Calculated properties

PBEsol+D3(BJ) predicts that rhombohedral zinc silicon nitride (ZnSiN2) (R3m) (-0.75% biaxial strain in the (0001) plane) has a calculated band-gap energy of 0.8 eV.
HSE06 predicts that trigonal CaGaSiH (P3m1) has a calculated band-gap energy of 0.8 eV.
GGA-PBE predicts that orthorhombic TaZnAl (Imma) has a calculated band-gap energy of 0.0 eV.
GGA-PBE gives cubic sodium telluride (Na2Te) (Fm-3m) a calculated band-gap energy of 2.1 eV.
LDA gives rhombohedral sodium indate (NaInO2) (R-3m) (+3.6% biaxial strain in the (0001) plane) a calculated band-gap energy of 1.8 eV. In the lab, unstrained NaInO2 (R-3m) shows a band gap of 3.9 eV (powder).
HSE06 gives orthorhombic ordered InI0.5Br0.5 (Pmmn) a calculated band-gap energy of 1.3 eV.
HSE06 predicts that rhombohedral AuInO2 (R-3m) has a calculated band-gap energy of 1.0 eV.
GGA-PBE predicts that tetragonal GaAl2N3 (I4/mmm) (-0.75% biaxial strain in the (100) plane) has a calculated band-gap energy of 2.5 eV. As measured, GaAl2N3 (alloy, P63mc) has a band gap of 4.87 eV (film, optical transmittance and reflectance).
HSE06 gives monoclinic rubidium tellurite (Rb2TeO3) (C2/m) a calculated band-gap energy of 4.8 eV.
DD-r2SCANH predicts that jervisite (NaScSi2O6) has a calculated band-gap energy of 9.2 eV.
HSE06 gives cubic RbMnFeF6 (F-43m) a calculated band-gap energy of 3.5 eV.
HSE06 predicts that antiperovskite Ca3SnO (Pm-3m) has a calculated band-gap energy of 0.3 eV.